Calculated properties

Task: estimate the DFT (PBEsol) result for Hf<sub>4</sub>CN<sub>3</sub> (Pmmm, #47).
Answer: frequency of the lowest Γ-point optical mode (negative values denote imaginary frequencies) 112.0 1/cm, mean linear expansion coefficient α at room temperature 5.817 ppm/°C, Gruneisen gamma at room temperature 1.753, C<sub>P</sub>(T = 300 K) 157.76 J/(mol K) and entropy S at T = 298.15 K 169.76 J/(mol K)

Q: What does DFT (r2SCAN) give for YHf2B6 (P6/mmm)?
A: The frequency of the lowest Γ-point optical mode (negative values denote imaginary frequencies) is 157.4 1/cm, the mean linear expansion coefficient α at room temperature is 5.411 ppm/°C, the Gruneisen gamma at room temperature is 1.395, the C<sub>P</sub>(T = 300 K) is 151.29 J/(mol K) and the entropy S at T = 298.15 K is 127.98 J/(mol K).

Task: estimate the DFT (PBEsol) result for Cd<sub>4</sub>MgSe<sub>5</sub> (I-4m2, #119).
Answer: frequency of the lowest Γ-point optical mode (negative values denote imaginary frequencies) 35.36 1/cm, mean linear expansion coefficient α at room temperature 2.768 ppm/°C, Gruneisen gamma at room temperature 0.298, C<sub>P</sub>(T = 300 K) 238.7 J/(mol K) and entropy S at T = 298.15 K 418.7 J/(mol K)

Task: estimate the DFT (PBEsol) result for PbCdSeTe (R3m).
Answer: frequency of the lowest Γ-point optical mode (negative values denote imaginary frequencies) 60.71 1/cm, mean linear expansion coefficient α at room temperature 19.45 ppm/°C, Gruneisen gamma at room temperature 2.207, C<sub>P</sub>(T = 300 K) 102.12 J/(mol K) and entropy S at T = 298.15 K 201.12 J/(mol K)

Q: What does DFT (r2SCAN) give for In4As3Bi (P-43m)?
A: The frequency of the lowest Γ-point optical mode (negative values denote imaginary frequencies) is 40.90 1/cm, the mean linear expansion coefficient α at room temperature is 5.721 ppm/°C, the Gruneisen gamma at room temperature is 0.673, the C<sub>P</sub>(T = 300 K) is 192.48 J/(mol K) and the entropy S at T = 298.15 K is 331.84 J/(mol K).

Task: estimate the DFT (r2SCAN) result for AlGaAsSb (P3m1, #156).
Answer: frequency of the lowest Γ-point optical mode (negative values denote imaginary frequencies) 53.65 1/cm, mean linear expansion coefficient α at room temperature 5.246 ppm/°C, CTE perpendicular to c at room temperature 5.246 ppm/°C, linear thermal expansivity along c at room temperature 5.245 ppm/°C, Gruneisen gamma at room temperature 0.673 and C<sub>P</sub>(T = 300 K) 92.28 J/(mol K)

Task: estimate the DFT (PBEsol) result for HfSiC<sub>2</sub> (P6<sub>3</sub>mc, #186).
Answer: frequency of the lowest Γ-point optical mode (negative values denote imaginary frequencies) 45.58 1/cm, mean linear expansion coefficient α at room temperature 2.697 ppm/°C, CTE perpendicular to c at room temperature 5.138 ppm/°C, linear thermal expansivity along c at room temperature -2.184 ppm/°C, Gruneisen gamma at room temperature 0.644 and C<sub>P</sub>(T = 300 K) 68.36 J/(mol K)

Task: estimate the DFT (PBEsol) result for α-HgS.
Answer: frequency of the lowest Γ-point optical mode (negative values denote imaginary frequencies) 30.96 1/cm, mean linear expansion coefficient α at room temperature 24.39 ppm/°C, CTE perpendicular to c at room temperature 24.52 ppm/°C, linear thermal expansivity along c at room temperature 24.14 ppm/°C, Gruneisen gamma at room temperature 0.959 and C<sub>P</sub>(T = 300 K) 47.78 J/(mol K)
Experimentally, it has a linear thermal expansion coefficient of 18.1 10⁻⁶/K (trigonal, in the basal plane, 293 to 473 K), a linear thermal expansion coefficient of 18 10⁻⁶/K (cinnabar, single crystal, in the basal plane), a linear thermal expansion coefficient of 18.8 10⁻⁶/K (along c, 293 to 473 K) and a heat capacity of 48.4 J/(mol K) (298.15 K, evaluated compilation).

Q: What does DFT (PBEsol) give for Ru<sub>2</sub>TaMg (Fm-3m, #225)?
A: The frequency of the lowest Γ-point optical mode (negative values denote imaginary frequencies) is 151.7 1/cm, the mean linear expansion coefficient α at room temperature is 7.064 ppm/°C, the Gruneisen gamma at room temperature is 1.763, the C<sub>P</sub>(T = 300 K) is 94.52 J/(mol K) and the entropy S at T = 298.15 K is 119.28 J/(mol K).

Task: estimate the PET-OMAD-S (machine-learned potential) result for Lu<sub>3</sub>MgN (Pm-3m, #221).
Answer: frequency of the lowest Γ-point optical mode (negative values denote imaginary frequencies) 94.02 1/cm, mean linear expansion coefficient α at room temperature 8.139 ppm/°C, Gruneisen gamma at room temperature 1.143, C<sub>P</sub>(T = 300 K) 115.50 J/(mol K) and entropy S at T = 298.15 K 174.55 J/(mol K)

Task: estimate the PET-OMAD-S (machine-learned potential) result for CaBa<sub>2</sub>Se<sub>3</sub> (P-3m1, #164).
Answer: frequency of the lowest Γ-point optical mode (negative values denote imaginary frequencies) 64.18 1/cm, mean linear expansion coefficient α at room temperature 14.79 ppm/°C, CTE perpendicular to c at room temperature 21.51 ppm/°C, linear thermal expansivity along c at room temperature 1.358 ppm/°C, Gruneisen gamma at room temperature 1.445 and C<sub>P</sub>(T = 300 K) 148.74 J/(mol K)

Task: estimate the DFT (r2SCAN) result for Ti3Te (Pm-3n).
Answer: frequency of the lowest Γ-point optical mode (negative values denote imaginary frequencies) 102.4 1/cm, mean linear expansion coefficient α at room temperature 10.59 ppm/°C, Gruneisen gamma at room temperature 1.707, C<sub>P</sub>(T = 300 K) 99.20 J/(mol K) and entropy S at T = 298.15 K 130.80 J/(mol K)